First-principles data

| Compound | Symmetry | System | experimental value | Method | Remark | Result |
|---|---|---|---|---|---|---|
| PbGeF6 | R-3 | - | - | DFT (r2SCAN) | - | calculated min. direct gap (incl. SOC) 5.51 eV |
| MgTa2B6 | R-3m | - | - | DFT (r2SCAN) | - | electrical resistivity of a square nanowire 8 nm wide at 300 K (r2SCAN) 39.5 μΩ·cm |
| TaTi2Se4Te2 | P3m1 | +2% biaxial strain in the (0001) plane | - | rev-vdW-DF2 | - | V/N 24.8 Å³ per atom |
| Ca3Mg2P2S2 | R-3m | temperature: 300, grain: 20 | - | Boltzmann equation in PET-MAD, on a structure that the potential relaxed and DFT didn't | - | fractional contribution of the wave-like channel to κ_ph at T = 300 K from the BTE using a machine-learning potential (MLP) 3.43 %; proportion of heat-carrying phonon scattering due to 4-phonon interactions at 300 K (Peierls-Boltzmann equation, machine-learning force field) 11.0 %; MLIP-BTE mean free path Λ_50 at 50% thermal conductivity accumulation at 300 K 20.7 nm; a-axis lattice thermal conductivity at 300 K (BTE, machine-learned potential) 7.97 W/(m·K); BTE-calculated LTC along the b axis at 300 K using a machine-learning force field (MLFF) 7.97 W/(m·K); lattice thermal conductivity along the c axis at 300 K (BTE, MLIP) 6.20 W/(m·K) |
| Cs3Sn2Br7 | I4/mmm | - | - | r²SCAN+rVV10 | - | CBM effective mass 0.26 m0 |
| Ba2Rh3IrGe4 | P-4m2 | - | - | DFT (r2SCAN) | - | modulus of elasticity in shear 45.6 GPa; Young's modulus E 113 GPa; Poisson's ratio (μ) 0.24; density ρ 8.29 g/cc; bulk modulus under hydrostatic loading 64.3 GPa; A^U 1.2 |
| AlSiS3 | P-31m | - | - | r²SCAN+rVV10 | - | energy offset between the first and second valence bands 0.68 eV |
| AuCNS | Pnnm | - | - | DFT (PBEsol) | - | CBM effective mass 0.72 m0 |
| Y8Ga3Se4S | R-3m | - | - | DFT (r2SCAN) | - | 4d-projected local density of states at the Fermi level per eV per yttrium atom 0.39; 4s-projected local density of states at the Fermi level per eV per gallium atom 0.002; 4p-projected local density of states at the Fermi level per eV per gallium atom 0.39; 4p-projected local density of states at the Fermi level per eV per selenium atom 0.038; 3p-projected local density of states at the Fermi level per eV per sulfur atom 0.024 |
| Ca2Pt4Ge3Si | P-4m2 | - | - | DFT (r2SCAN) | - | ΔE_f -0.87 eV/atom |
| Ba3In2Ge3 | Cmcm | - | - | DFT (r2SCAN) | - | ε′(633 nm) 12; ε″(633 nm) 21 |
| HfZr5N6 | C2/m | - | - | r²SCAN with the coupling to phonons | - | r2SCAN Sommerfeld coefficient 16.34 mJ/(mol K²) |
| double perovskite Cs2NaCeCl6 | - | - | - | r²SCAN+U | - | total magnetic moment per atom 0.10 μ_B/atom |
| NiSnO3 | R3c | 300 K | - | r²SCAN+U | - | lattice thermal conductivity 20 W/(m·K); κ_lat without phonon-isotope scattering 20 W/(m·K); lattice thermal conductivity including grain-boundary scattering (100 nm grains) 9.2 W/(m·K); lattice contribution to the thermal diffusivity 6.9 mm²/s; volumetric specific heat at constant volume 2.87 MJ/(m³ K); heat-capacity-weighted anharmonic phonon linewidth as a percentage of frequency 1.2 |
| Ti2CrIr5 | Pbam | - | - | r²SCAN with spin–orbit coupling | - | μ_orb of Ti (spins ∥ a) 0.005 μB; μ_orb of Cr (spins ∥ a) 0.078 μB; orbital magnetic moment of titanium with spins along the b axis 0.004 μB; orbital magnetic moment of chromium with spins along the b axis 0.060 μB |
| Y3Ta2N5O2 | I4/mmm | - | - | DFT (r2SCAN) | - | V/N 13.3 Å³ per atom |
| Pd8Sn | I4/mmm | - | - | DFT (LDA) | - | D(E) averaged from about 0.2 eV below to about 0.2 eV above E_F 1.094 states/eV per atom |
| Ba2N2F | C2/c | -2% equibiaxial strain in (001) | - | DFT (r2SCAN) | - | D(E) averaged from about 0.2 eV below to about 0.2 eV above E_F 0.352 states/eV per atom; average in-plane normal stress (+ tensile, − compressive) -1.770 GPa |
| beta-ZrNCl | - | - | volume = 17.29 Å³/atom (diffraction) | r²SCAN+rVV10 | - | V/N 17.3 Å³ per atom |
| Fm-3m PrH2(111) on P21/c LaVO4(010) | - | - | - | r²SCAN+rVV10 | - | minimum interfacial distance 2.31 Å; interface dipole potential step ΔV -0.80 eV |
| γ-Mg2GeO4 | - | Al replacing Ge (Al_Ge) | - | r²SCAN with HSE06 band edges | further charges may be stable | full width at half maximum of the emission band at 300 K for electron capture at charge 0 0.75 eV |
| LaYMg | I4mm | - | - | DFT (r2SCAN) | - | 5d-projected local density of states at the Fermi level per eV per lanthanum atom 1.06; 4f-projected local density of states at the Fermi level per eV per lanthanum atom 0.094; 4d-projected local density of states at the Fermi level per eV per yttrium atom 0.91 |
| arsenopyrite-type RuSbS | - | holes | - | HSE06 with spin–orbit coupling | - | Seebeck coefficient at 600 K and a carrier concentration of 1e+18 cm⁻³ 651 μV K⁻¹; Seebeck coefficient at 600 K and a carrier concentration of 1e+19 cm⁻³ 454 μV K⁻¹; Seebeck coefficient at 600 K and a carrier concentration of 1e+20 cm⁻³ 270 μV K⁻¹; Seebeck coefficient at 600 K and a carrier concentration of 1e+21 cm⁻³ 125 μV K⁻¹ |
| rock-salt LiBr | - | Br vacancy migration, charge state +1 | - | hybrid DFT (HSE06) | - | single-hop diffusion barrier at the shortest hop distance of 3.87 Å 0.64 eV |
| FePd4Cu5 | P4/mmm | - | - | DFT (r2SCAN) | - | EFG tensor eigenvalue V_zz for Fe 3.51 ×10²¹ V/m²; EFG asymmetry (Fe) 0.00 |
| BiRuO5 | P1 | - | - | DFT (r2SCAN) | - | largest site-resolved magnetic moment 0.44 μB; net magnetization 0.00 T; energy change from FM to the most stable non-FM ordering -2 meV per magnetic atom |
| CoTc2O8 | P-3m1 | - | - | r²SCAN+U+rVV10 | - | V/N 15.0 Å³ per atom |
| AgBi2Se3Cl | P21/m | antisite Bi on the Ag sublattice (Bi_Ag), in the growth environment that most promotes this defect | - | r²SCAN+rVV10 with HSE06 band edges | further charges may be stable | defect formation enthalpy with the Fermi energy at midgap 0.00 eV |
| KRb3Sr4Bi4 | I4mm | +3.6% biaxial strain in the (001) plane | - | hybrid DFT (HSE06) | - | ε_zz (z normal to the (001) plane) -3.430 % |
| RaMgPH | P3m1 | - | - | DFT (r2SCAN) | - | EFG tensor eigenvalue V_zz for P -1.14 ×10²¹ V/m²; EFG asymmetry (P) 0.00; EFG tensor eigenvalue V_zz for H 0.194 ×10²¹ V/m²; EFG asymmetry (H) 0.00; H quadrupolar coupling constant C_Q (absolute value) 0.013 MHz; maximum hydrogen nuclear quadrupole resonance (NQR) frequency 0.010 MHz |
| Mg4AgIn3 | P4/mmm | - | - | DFT (r2SCAN) | - | width of the hyperbolic frequency range 0.00 eV; interband ε_2 averaged over 800–2500 nm 51 |
| C3AsN3F8(11-1) slab | C2/c | - | - | r²SCAN+rVV10 | - | surface energy per unit area 0.11 J/m2 |